Simulation summary

We ran r²SCAN on Ce2Ni2In (P4/mbm) (remark: One compound that might be among its lowest competing phases, Ce11Ni4In9 (from the Materials Project, space group Cmmm, with 24 atoms in its primitive cell), went uncalculated, so the energy above the hull may be too low) and found that its energy above hull is 0.0 meV/atom.

When C12H25Cl3CuN4 (R3) is calculated with r2SCAN+rVV10, the energy above hull is 179 meV/atom, the cohesive energy is 4.17 eV/atom and the density is 1.72 g/cm³.